Mo-Ru-Al compound MoRu2Al (Fm-3m) by DFT (LDA) → min. optical phonon freq. at Γ (imag. as negative) 161.0 cm^-1
MnSbSe2I (C2/m) by DFT-PBE → largest atomic magnetic moment 4.28 μB, volume magnetization μ_0M 0.00 T, energy of the lowest non-ferromagnetic order relative to the ferromagnetic state -46 meV per magnetic atom
cubic SrCl2, at 0.5 GPa by GW (G0W0 from LDA) → calculated electronic band gap 7.75 eV [measured: SrCl2 (Fm-3m) at ambient pressure: band gap 7.5 eV (Cl K and L2)]
CrS (P42/mmc) by DFT-r2SCAN → V/N 20.2 Å^3/atom [measured: CrS (P63/mmc): volume 14.81 Å³/atom (diffraction)]
ordered Al0.5In0.5Se (I4/mcm) by PET-OMAD-S (machine-learned potential) → V/N 23.9 Å^3/atom
MnMoN2 (P-6m2), at 9 GPa by HSEsol → maximum spin magnetic moment on a single atom 2.947 μB
titanium chloride TiCl3 (R32) by DFT-PBE → largest atomic magnetic moment 0.79 μB, volume magnetization μ_0M 0.12 T
NaEu3N (P63/mmc) by DFT-r2SCAN → largest atomic magnetic moment 6.71 μB, volume magnetization μ_0M 0.00 T, magnitude of the spin polarisation P at the Fermi energy 0.0 %, energy of the lowest non-ferromagnetic order relative to the ferromagnetic state -12 meV per magnetic atom
thallium tungsten oxide TlWO3 (Pm-3m) by DFT-r2SCAN → V/N 12.7 Å^3/atom
MgGeN2 (R-3m) by HSE06@PBE → calculated electronic band gap 3.61 eV [measured: MgGeN2 (Pna21): band gap 4.28 eV (film, optical transmittance)]
NaNCO (R3m) by DFT-PBEsol → heat of formation -0.97 eV per atom [measured: formation enthalpy -405 kJ/mol (298.15 K, critically evaluated thermochemical data)]
lithium manganese iron oxide LiMnFeO4 (Cm) by r2SCAN+U → calculated electronic band gap 1.69 eV
Rb2PtS2 (Immm), -3.6% uniaxial strain along [100], other dimensions held by HSE06@PBE → calculated electronic band gap 2.37 eV
Mg-Ir-Al compound MgIr2Al (Fm-3m) by DFT-r2SCAN → heat of formation -0.77 eV per atom
BaS (P63/mmc) by DFT-HSE06 → calculated electronic band gap 2.85 eV [measured: BaS (Fm-3m): band gap 3.78 eV]
thallium indium iodide TlInI2 (Amm2) by HSE06+D3 → heat of formation -0.58 eV per atom